Calculated properties

At the a calculation of effective masses (r2SCAN on HSE06's structure, without spin-orbit coupling) level, SrZn2N2 in P-3m1 shows a mean hole mass of 0.78 mₑ, a density-of-states mass of the electrons of 0.13 mₑ, an electron mass in the lightest direction of 0.14 mₑ, an electron mass in the heaviest direction of 0.16 mₑ, an electrons' distance to the next band at their edge of 2.50 eV and a density-of-states mass of the holes of 1.47 mₑ.

At the DFT (PBEsol) level, fluorite-type LuH2 in Fm-3m shows a lattice constant a of 4.963 Å, a density of 9.617 g/cm³ and a mean distance to the nearest neighbour of 2.149 Å. Experiment gives LuH2 (Fm-3m) a = 5.032 Å (cubic fluorite, powder XRD) and a density of 9.22 g/cm³ (fluorite).

According to G₀W₀@r2SCAN, LiBe2BS4 in I-42m has a computed least direct gap by G0W0 with spin-orbit coupling of 4.50 eV and a computed excess of the least direct gap over the band gap by G0W0 with spin-orbit coupling of 0.00 eV.

According to HSE06@PBE, fluorite CdF2 in Fm-3m (+2.4% biaxial strain in the (001) plane, other dimensions held) has a computed band gap of 4.90 eV. Experimentally, unstrained CdF2 (Fm-3m) has a band gap of 7.8 eV (an indirect gap, at an unstated temperature).

According to r2SCAN+rVV10, CsI2Br in Pnma has a formation energy of -1.06 eV per atom.

At the DFT (r2SCAN) level, CsAl2NbO6 in P-1 shows a volume of 14.1 Å³ per atom.

At the r2SCAN+rVV10 level, Cs2NaBiBr6 in I4/m (remark: without LO-TO splitting) shows a highest zone-center phonon frequency of 176 cm⁻¹.

According to r2SCAN+U+rVV10, CrO in Cccm has a largest atomic moment of 2.85 μB, a magnetisation of 0.00 T and a lead of parallel spins over the best other order of -287.3 meV per magnetic atom.

According to r2SCAN+rVV10, SrS4O13 in C2/c has a density of 2.56 g/cm³, an energy above competing phases of 30 meV/atom and a cohesive energy of 4.47 eV/atom.

According to DFT (PBEsol), rock-salt CsF in Fm-3m has a shear modulus (Hill average) of 10.96 GPa, a Young's modulus (Hill average) of 28.83 GPa, an elastic constant C11 of 50.33 GPa, an elastic constant C12 of 13.80 GPa, an elastic constant C44 of 7.68 GPa and a highest zone-centre vibration of the computed cell of 133.2 cm⁻¹. As measured, it has a shear modulus of 9.61 GPa (NaCl structure, polycrystal, 298 K, Voigt-Reuss-Hill average of single-crystal constants, from single-crystal elastic constants), a Young's modulus of 25.41 GPa (NaCl structure, polycrystal, 298 K, Voigt-Reuss-Hill average of single-crystal constants, from single-crystal elastic constants), a C11 of 44.06 GPa (NaCl structure), a C12 of 13.8 GPa (NaCl structure, single crystal, 298 K, adiabatic, ultrasonic) and a C44 of 8 GPa (rocksalt, 298 K, room-temperature data).

At the r2SCAN+rVV10 level, Hg6I5Cl in P3m1 shows a formation energy of -0.31 eV per atom.

At the DFT (PBEsol) level, CoAl in Pm-3m (on the lattice of IrAl) shows a density of states within about 0.2 eV of the Fermi level of 0.724 states/eV per atom, a mean Fermi velocity of 2.520 10⁵ m/s and a largest spin moment on one atom of 0.002 μB.

At the DFT (PBEsol) level, Pd (applied [110]–[001] shear of +2.25%) shows a density of states within about 0.2 eV of the Fermi level of 2.104 states/eV per atom, a mean Fermi velocity of 2.975 10⁵ m/s, a Drude plasma energy (mean over directions) of 7.511 eV, a resistivity times mean free path, ρλ (mean over directions) of 4.026 10⁻¹⁶ Ω m², an energy relative to the unstrained cell of 1.657 meV/atom and a shear stress of 1.701 GPa. When unstrained Pd (Fm-3m) is measured, the plasma energy is 5.67 eV (from infrared Drude fit, optical).

At the DFT (PBEsol) level, Ba3O2Se in I4/mmm (remark: doubtful) shows a hole mass (harmonic mean over directions) of 0.833 m_e.

At the DFT (PBEsol) level, ZnLa in Pm-3m (using the MgLa cell parameters) shows a mean distance to the nearest neighbour of 3.385 Å and a mean distance from the Zn site to its 8 nearest neighbours of 3.385 Å.

At the DFT (PBE) level, TiVN2 in R-3m shows a density of 5.73 g/cm³, an energy above competing phases of 88 meV/atom, a cohesive energy of 6.66 eV/atom and a states at Fermi level of 0.44 per eV per atom.

At the DFT (r2SCAN) level, YFe2Ge2 in I4/mmm shows a net magnetic moment of 1.06 μB per atom.

According to DFT (r2SCAN), Bi2InSe4I in R3m has a hole mass in the heaviest direction of 48.09 mₑ, a density-of-states mass of the holes of 6.97 mₑ, a holes' distance to the next band at their edge of 0.47 eV, a holes' least distance to the next band, among the states near their edge of 0.40 eV and a mean hole mass within the layers of 1.27 mₑ.

According to rev-vdW-DF2, a sheet of WSTe in R3m (3 layers) has a cleavage energy of 0.61 J/m².

At the DFT (PBE) level, ZrC in Fm-3m (using the TaC cell parameters) shows a density of states within about 0.2 eV of the Fermi level of 0.133 states/eV per atom.

According to mBJ, ordered Na0.75Li0.25F in Pm-3m has a computed band gap of 10.97 eV.

At the DFT (r2SCAN) level, LiOsO3 in Pnma shows a net magnetic moment of 0.00 μB per atom.

According to r2SCAN+rVV10, RbHgAuSe2 in Pccm has a density of 6.54 g/cm³, an energy above competing phases of 88 meV/atom and a cohesive energy of 2.68 eV/atom.

According to hybrid DFT (HSE06), Tl4SnSBr4 in Pm has a computed band gap of 1.70 eV.

According to DFT (r2SCAN), TcRhSi2 in P21 has a density of 8.03 g/cm³, an energy above competing phases of 29 meV/atom, a cohesive energy of 5.91 eV/atom and a states at Fermi level of 0.17 per eV per atom.

At the DFT (r2SCAN) level, RuRh2PtAl4 in I4/mmm shows a density of 9.46 g/cm³, a cohesive energy of 5.73 eV/atom and a states at Fermi level of 0.24 per eV per atom.

At the MACE-MPA-0 (machine-learned potential) level, TiRuCN in P3m1 (remark: without LO-TO splitting) shows a highest zone-center phonon frequency of 453 cm⁻¹.

At the DFT (r2SCAN) level, cubic double perovskite Sr2AlNbO6 shows an electronic permittivity by r2SCAN of 4.24.

According to DFT (PBE), TiSi in Cmmm ([010] axis strained uniaxially by -1%) has a lowest optical phonon at the zone centre (negative if imaginary) of 132.3 cm⁻¹.

According to DFT (PBE), HgSn4Se4 in I-42m has a net magnetic moment of 0.00 μB per atom.

According to DD-r2SCANH with spin-orbit coupling, Na2MgSnS4 in I-4 has a computed band gap of 4.44 eV.

According to DFT (r2SCAN), SrPdGe3 in I4mm has a formation energy of -0.56 eV per atom.